First-principles data

formula & symmetry & case & method & result & expt. \\
\hline
half-Heusler LiCdP & #216 & - & WC & frequency of the lowest Γ-point optical mode (negative values denote imaginary frequencies) 210.7 cm^-1 & - \\
Na2SiO3 & #36 & - & HSE06 & calculated E_g^dir 5.99 eV; density 2.62 g/cm^3; formation energy ΔE_cp relative to the most competing phases -54 meV/atom & density 2.614 g/cm³ \\
BaNdO(BO3) & Pmc21 & - & r2SCAN & enthalpy of formation -3.23 eV atom⁻¹ & - \\
UNiBi2 intermetallic & #129 & - & PBEsol & density 13.21 g/cm^3; electronic DOS g(E_F) 1.78 per eV per atom & - \\
actinium nickel cobalt oxide (Ac2NiCoO6) & #12 & transition: Curie & r2SCAN linear response & linear-response Curie–Weiss temperature Θ_CW 492 K; linear-response magnon bandwidth W 505 meV & - \\
NbWAl6 & Cmmm & - & PBEsol & V/N 15.2 Å^3/atom & - \\
barium aluminum silicide (BaAl2Si2) & #139 & - & r2SCAN & V/N 23.0 Å^3/atom & BaAl2Si2 (Pnma): volume 23.17 Å³/atom (90 K, diffraction) \\
cobalt silicide (Co3Si) & #194 & - & r2SCAN & K_0 217 GPa & - \\